First-principles data

Crystal; Symmetry; System; Theory; Remark; Mean atomic volume [Å³ per atom]; experiment
orthorhombic PbGe11; C222; -; r2SCAN meta-GGA; -; 24; -
CsRbMg2Sb2; P4mm; -; PBEsol+D3(BJ); -; 32; -
β-KBiSe2; -; -; RPBE; -; 33; volume 30.22 Å³/atom (298 K, diffraction)
hexagonal BaMgAu; P-62m; +3% uniaxial deformation along [11-20]; r2SCAN meta-GGA; -; 30; -
Ni3Sn-type LaAl3; -; -; DFT (PBEsol); -; 22; -
Zr2SSe3; Pmm2; -; GFN1-xTB (tight binding); doubtful: it relaxed to a cell whose proportions differ from the given one's by over 8%; 23; -
NaPbBiO3; P21/m; -; r²SCAN+rVV10; -; 17; -
trigonal Ca3Au14Bi; P3m1; -; r2SCAN meta-GGA; -; 20; -
tetragonal Ba2FeTaO6; P4/mmm; -; GAM; not the ground state; 14; -
hexagonal HfTiAsP; P-6m2; -; r2SCAN meta-GGA; -; 17; -
MgNiRuO4; Imma; -; r²SCAN+U; -; 11; -
triclinic TiGeMoS4; P-1; -; r²SCAN+rVV10; -; 20; -
monoclinic Co2NiAg; P21/m; -; HSE06 hybrid DFT; doubtful: the cell isn't fully relaxed; 14; -
Tl3ErSc2Se6; C2/m; -; r²SCAN+rVV10; -; 26; -
monoclinic Rb3HSe2O8; C2/m; -; r2SCAN meta-GGA; -; 17; Rb3HSe2O8 (C2): volume 16.71 Å³/atom (4 K, diffraction)
hexagonal Nd5Si3C; P63/mcm; -; r2SCAN meta-GGA; -; 25; -
monoclinic Ag4Se3S; Pm; -; DFT (PBEsol); -; 20; -
cubic InTa3N6; Ia-3; -; r2SCAN meta-GGA; -; 12; -
orthorhombic Ca3Ti2O7; Cmcm; -; r2SCAN meta-GGA; -; 12; -
monoclinic Li2BaGeSe3S; Cm; -; r²SCAN+rVV10; -; 25; -
monoclinic Ca3MoO6; C2/m; -; r2SCAN meta-GGA; -; 13; -
Y4Ni2Ag5; P2/m; -; r2SCAN meta-GGA; -; 21; -
trigonal BaSi2; P-3m1; +1.6% uniaxial deformation along [11-20]; DFT (PBEsol); -; 25; unstrained BaSi2 (P-3m1): volume 25.20 Å³/atom (diffraction)
orthorhombic W3MoSi8; Cmmm; +3.6% (010) biaxial strain; DFT (PBEsol); -; 14; -